Computed values

When trigonal AlLiSb2Sr [P3m1] is calculated with r2SCAN+rVV10, the principal EFG component V_zz at the Li site is 0.083 ×10²¹ V/m², the EFG asymmetry parameter η at the Li site is 0.00, the absolute value of the nuclear quadrupole coupling constant of lithium is 0.081 MHz, the Li NQR frequency ν_NQR (highest line) is 0.040 MHz, the principal EFG component V_zz at the Sr site is -0.26 ×10²¹ V/m² and the EFG asymmetry parameter η at the Sr site is 0.00.
When tetragonal MoRu4V5 [P4/mmm] is calculated with r2SCAN, the principal EFG component V_zz at the Mo site is 6.54 ×10²¹ V/m², the EFG asymmetry parameter η at the Mo site is 0.00, the absolute value of the nuclear quadrupole coupling constant of molybdenum is 3.48 MHz and the Mo NQR frequency ν_NQR (highest line) is 1.04 MHz.
We ran r2SCAN on Rb3LiHg2F9 [P-3m1] and found that its principal EFG component V_zz at the Li site is -0.01 ×10²¹ V/m².
When orthorhombic AsCa2Rh2 [Fdd2] is calculated with r2SCAN, the principal EFG component V_zz at the Ca site is -3.34 ×10²¹ V/m², the EFG asymmetry parameter η at the Ca site is 0.95, the absolute value of the nuclear quadrupole coupling constant of calcium is 3.29 MHz, the Ca NQR frequency ν_NQR (highest line) is 0.636 MHz, the principal EFG component V_zz at the Rh site is -10.0 ×10²¹ V/m² and the EFG asymmetry parameter η at the Rh site is 0.59.
When rhombohedral In2IrMgO6 [R3] is calculated with r2SCAN, the principal EFG component V_zz at the Mg site is 0.46 ×10²¹ V/m², the EFG asymmetry parameter η at the Mg site is 0.43, the absolute value of the nuclear quadrupole coupling constant of magnesium is 2.21 MHz and the Mg NQR frequency ν_NQR (highest line) is 0.640 MHz.
When trigonal Br6RbYZn [P312] is calculated with r2SCAN+rVV10, the principal EFG component V_zz at the Rb site is -1.94 ×10²¹ V/m², the EFG asymmetry parameter η at the Rb site is 0.00, the absolute value of the nuclear quadrupole coupling constant of rubidium is 6.28 MHz, the Rb NQR frequency ν_NQR (highest line) is 3.14 MHz, the principal EFG component V_zz at the Y site is 0.93 ×10²¹ V/m² and the EFG asymmetry parameter η at the Y site is 0.00.
We ran r2SCAN+rVV10 on monoclinic NP2PdSr6 [P2_1/c] and found that its principal EFG component V_zz at the P site is 2.03 ×10²¹ V/m², its EFG asymmetry parameter η at the P site is 0.92, its principal EFG component V_zz at the N site is 1.42 ×10²¹ V/m², its EFG asymmetry parameter η at the N site is 0.95, its absolute value of the nuclear quadrupole coupling constant of nitrogen is 0.703 MHz and its N NQR frequency ν_NQR (highest line) is 0.695 MHz.
We ran r2SCAN on Y2O2(CO3) [Cmcm] and found that its principal EFG component V_zz at the Y site is -3.11 ×10²¹ V/m², its EFG asymmetry parameter η at the Y site is 0.56, its principal EFG component V_zz at the C site is 2.93 ×10²¹ V/m² and its EFG asymmetry parameter η at the C site is 0.19.
As measured, LiNbO3 (R3c) has a quadrupole coupling of 0.0552 MHz (for Li, for ⁷Li). We ran r2SCAN on rhombohedral lithium niobate [R3m] and found that its principal EFG component V_zz at the Li site is 0.089 ×10²¹ V/m², its EFG asymmetry parameter η at the Li site is 0.00, its absolute value of the nuclear quadrupole coupling constant of lithium is 0.086 MHz, its Li NQR frequency ν_NQR (highest line) is 0.043 MHz, its principal EFG component V_zz at the Nb site is 4.21 ×10²¹ V/m² and its EFG asymmetry parameter η at the Nb site is 0.00.
When hexagonal AsK4Na2P [P-6m2] is calculated with r2SCAN+rVV10, the principal EFG component V_zz at the As site is 1.01 ×10²¹ V/m², the EFG asymmetry parameter η at the As site is 0.00, the absolute value of the nuclear quadrupole coupling constant of arsenic is 7.59 MHz, the As NQR frequency ν_NQR (highest line) is 3.79 MHz, the principal EFG component V_zz at the P site is -0.149 ×10²¹ V/m² and the EFG asymmetry parameter η at the P site is 0.00.
When tetragonal In6La2RhSn2 [P4/mmm] is calculated with r2SCAN, the principal EFG component V_zz at the Sn site is 18.0 ×10²¹ V/m² and the EFG asymmetry parameter η at the Sn site is 0.00.
We ran r2SCAN on Rb2C2O4 [Pbam] and found that its principal EFG component V_zz at the Rb site is 2.44 ×10²¹ V/m², its EFG asymmetry parameter η at the Rb site is 0.32, its absolute value of the nuclear quadrupole coupling constant of rubidium is 7.86 MHz, its Rb NQR frequency ν_NQR (highest line) is 4.00 MHz, its principal EFG component V_zz at the C site is 3.85 ×10²¹ V/m² and its EFG asymmetry parameter η at the C site is 0.19.